Calculated properties

* c-BP: r2SCAN average sound velocity vm 8.35 km s⁻¹, maximum sound velocity over all directions 12.06 km s⁻¹, minimum sound velocity over all directions 6.96 km s⁻¹, longitudinal acoustic impedance of the polycrystalline aggregate 34.5 MRayl, Cahill–Watson–Pohl κL,min at room temperature 1.65 W/m·K
* phenacite (Be2SiO4): r2SCAN average sound velocity vm 6.56 km s⁻¹, maximum sound velocity over all directions 11.66 km s⁻¹, minimum sound velocity over all directions 5.56 km s⁻¹, longitudinal acoustic impedance of the polycrystalline aggregate 31.3 MRayl, Cahill–Watson–Pohl κL,min at room temperature 1.74 W/m·K; vs measured: mean speed of sound = 6.473 km/s (measured elastic constants)